{"formula": "wurtzite GaN", "experimental value": "shear modulus = 123 GPa (isotropic average of measured elastic constants), Young's modulus = 295 GPa (nanoindentation), C11 = 390 GPa (single crystal, 300 K), C12 = 145 GPa (wurtzite, single crystal, bulk), C13 = 106 GPa (single crystal, 300 K)", "xc": "PBEsol", "isotropic shear modulus μ (Hill approximation) [GPa]": 108.2, "isotropic Young's modulus in the Voigt–Reuss–Hill (VRH) scheme [GPa]": 272.4, "elastic stiffness c11 [GPa]": 346.1, "elastic stiffness c12 [GPa]": 127.4, "elastic stiffness c13 [GPa]": 91.63}
{"formula": "NaNbSe₂", "sg": "P6₃/mmc, hexagonal", "xc": "PET-OMAD-S (machine-learned potential)", "isotropic shear modulus μ (Hill approximation) [GPa]": 37.37, "isotropic Young's modulus in the Voigt–Reuss–Hill (VRH) scheme [GPa]": 94.14, "elastic stiffness c11 [GPa]": 131.3, "elastic stiffness c12 [GPa]": 46.29, "elastic stiffness c13 [GPa]": 34.19, "elastic stiffness c33 [GPa]": 102.5}